C6H6F4N4O8 (P21/c, monoclinic) was studied in r2SCAN+rVV10, where its E_hull equals 453 meV per atom, its atomization energy per atom equals 4.48 eV atom⁻¹ and its crystal density equals 2.05 g/cc. FeSeS (P21/c) was studied in r²SCAN, where its E_hull equals 27 meV per atom, its atomization energy per atom equals 3.78 eV atom⁻¹ and its crystal density equals 6.18 g/cc. Within r2SCAN+U+rVV10, Cu2PuBr8 (C2/m, monoclinic) is found to have an E_hull of 77 meV per atom and a crystal density of 4.88 g/cc. Within r2SCAN+U+rVV10, Co(HSeO3)2·2H2O (P21/c, monoclinic) is found to have an E_hull of 0.0 meV per atom and a crystal density of 3.38 g/cc. Within r2SCAN+rVV10, 3R-WSe2 (R3m) is found to have an E_hull of 0.0 meV per atom, an atomization energy per atom of 5.21 eV atom⁻¹, a crystal density of 9.13 g/cc and a ΔE_f with SOC of -0.587 eV atom⁻¹. Experiment gives WSe2 (2H, P63/mmc) a density of 9.35 g/cm³. Experiment gives WSe2 (P63/mmc) a cohesive energy of 5.13 eV per atom (heats of formation) and a formation enthalpy of -185.3 kJ/mol (298 K). Li2Tl2PuS4 (C2/m, monoclinic) was studied in r²SCAN, where its E_hull equals 27 meV per atom, its atomization energy per atom equals 3.75 eV atom⁻¹, its crystal density equals 6.30 g/cc and its ΔE_f with SOC equals -1.238 eV atom⁻¹. Within r²SCAN, SrBO2(OH) (P21/c, monoclinic) is found to have an E_hull of 0.0 meV per atom, an atomization energy per atom of 5.69 eV atom⁻¹ and a crystal density of 3.42 g/cc. Within r2SCAN+rVV10, Cs2MnTe2 (Ibam) is found to have an E_hull of 0.0 meV per atom, an atomization energy per atom of 3.12 eV atom⁻¹, a crystal density of 4.47 g/cc and a ΔE_f with SOC of -1.113 eV atom⁻¹. Within r²SCAN, K2Cu4Sc4S9 (C2/m, monoclinic) is found to have an E_hull of 0.0 meV per atom, an atomization energy per atom of 4.70 eV atom⁻¹ and a crystal density of 3.65 g/cc. Eu2TeF2 (I4/mmm, tetragonal) was studied in r²SCAN, where its E_hull equals 3 meV per atom, its atomization energy per atom equals 4.92 eV atom⁻¹, its crystal density equals 7.05 g/cc and its ΔE_f with SOC equals -3.229 eV atom⁻¹. Rb4ZnBi2 (R-3m, rhombohedral) was studied in r2SCAN+rVV10, where its E_hull equals 10 meV per atom, its atomization energy per atom equals 1.90 eV atom⁻¹, its crystal density equals 4.04 g/cc and its ΔE_f with SOC equals -0.453 eV atom⁻¹. Within r2SCAN+rVV10, CaIn4Se7 (Pmn21, orthorhombic) is found to have an E_hull of 77 meV per atom, an atomization energy per atom of 3.52 eV atom⁻¹ and a crystal density of 4.72 g/cc. Within r²SCAN, K3CmSb2O6 (P-3m1, trigonal) is found to have an E_hull of 0.0 meV per atom, an atomization energy per atom of 4.47 eV atom⁻¹, a crystal density of 5.02 g/cc, a net magnetisation of 0.00 μB per formula unit and a ΔE_f with SOC of -2.087 eV atom⁻¹. Within r²SCAN, Pr2Be2SiO7 (P-421m) (remark: 4f levels left out) is found to have an E_hull of 0.0 meV per atom and a crystal density of 5.27 g/cc. Rb4ScNp3S8 (R-3m, rhombohedral) was studied in r2SCAN+rVV10, where its E_hull equals 12 meV per atom, its atomization energy per atom equals 4.87 eV atom⁻¹, its crystal density equals 5.12 g/cc and its ΔE_f with SOC equals -1.897 eV atom⁻¹. Within r2SCAN+rVV10, Rb2TlPaBr8 (P2/m, monoclinic) is found to have an E_hull of 97 meV per atom, an atomization energy per atom of 3.44 eV atom⁻¹, a crystal density of 4.12 g/cc and a ΔE_f with SOC of -1.535 eV atom⁻¹. CuF2 (Cmmm) was studied in r2SCAN+U, where its E_hull equals 104 meV per atom and its crystal density equals 4.78 g/cc. Experimentally, CuF2 (P21/c) has a density of 4.85 g/cm³. Within r²SCAN, Bi2Ge3O9 (P63/m, hexagonal) is found to have an E_hull of 21 meV per atom, an atomization energy per atom of 4.63 eV atom⁻¹, a crystal density of 6.16 g/cc and a ΔE_f with SOC of -1.581 eV atom⁻¹. AgCuScCl6 (C2/c) was studied in r2SCAN+U, where its E_hull equals 24 meV per atom and its crystal density equals 3.41 g/cc. Within r2SCAN+U+rVV10, RbYVBr6 (P-31c, trigonal) is found to have an E_hull of 36 meV per atom and a crystal density of 3.68 g/cc. Ag3VS4 (Pmn21, orthorhombic) was studied in r²SCAN, where its E_hull equals 0.0 meV per atom, its atomization energy per atom equals 3.63 eV atom⁻¹ and its crystal density equals 4.73 g/cc. Se2O3F2 (P-1, triclinic) was studied in r2SCAN+rVV10, where its E_hull equals 20 meV per atom, its atomization energy per atom equals 3.39 eV atom⁻¹ and its crystal density equals 4.02 g/cc. Within r2SCAN+rVV10, C4H14F6N2O6P2U2 (P21/c, monoclinic) is found to have an E_hull of 68 meV per atom, an atomization energy per atom of 4.76 eV atom⁻¹, a crystal density of 4.03 g/cc and a ΔE_f with SOC of -1.572 eV atom⁻¹. Within r2SCAN+rVV10, (C6H8N4)Cl2 (C2/m, monoclinic) is found to have an E_hull of 184 meV per atom, an atomization energy per atom of 4.58 eV atom⁻¹ and a crystal density of 1.57 g/cc. Within r2SCAN+rVV10, K4NaCuO2S (P4/mmm, tetragonal) is found to have an E_hull of 38 meV per atom, an atomization energy per atom of 3.18 eV atom⁻¹ and a crystal density of 2.29 g/cc. Within r2SCAN+rVV10, C4H5N3O5 (Cmc21, orthorhombic) is found to have an E_hull of 207 meV per atom, an atomization energy per atom of 4.80 eV atom⁻¹ and a crystal density of 1.87 g/cc. Within r2SCAN+U, double perovskite NiMnSc2O6 is found to have an E_hull of 22 meV per atom and a crystal density of 5.05 g/cc. Within r²SCAN, Rb3Na2PbF9 (P-3m1) is found to have an E_hull of 25 meV per atom, an atomization energy per atom of 3.73 eV atom⁻¹, a crystal density of 4.38 g/cc and a ΔE_f with SOC of -2.707 eV atom⁻¹. C6H22B10Ge2 (P2/c, monoclinic) was studied in r2SCAN+rVV10, where its E_hull equals 78 meV per atom, its atomization energy per atom equals 4.33 eV atom⁻¹ and its crystal density equals 1.60 g/cc. BaCuCm2O5 (P4/mbm) was studied in r2SCAN+U, where its E_hull equals 0.0 meV per atom, its crystal density equals 9.98 g/cc, its net magnetisation equals 0.00 μB per formula unit and its ΔE_f with SOC equals -2.857 eV atom⁻¹. LiCdMnCl6 (P42nm, tetragonal) was studied in r2SCAN+U, where its E_hull equals 42 meV per atom and its crystal density equals 3.07 g/cc. Ga2AlTe3 (C2/m, monoclinic) was studied in r2SCAN+rVV10, where its E_hull equals 11 meV per atom, its atomization energy per atom equals 3.31 eV atom⁻¹, its crystal density equals 4.94 g/cc and its ΔE_f with SOC equals -0.415 eV atom⁻¹.